Simulation summary

monoclinic Na₂Ti₆O₁₃ in C2/m | r2SCANh | volume 12.1 Å³ per atom [expt.: volume = 12.20 Å³/atom (diffraction)]
monoclinic RaSb₂F₁₂ in C2 | r2SCAN+rVV10 | electron effective mass me* along the b direction 0.87 m0 | effective electron mass m*e (⊥ to that direction) 0.82 m0
orthorhombic BaRh₃O₆ in Cmcm | r2SCAN meta-GGA | elastic shear modulus 45 GPa | E 118 GPa
triclinic BiRhSn₆Ge₁₆O₄₈ in P1 | r2SCANh | calculated energy band gap 1.35 eV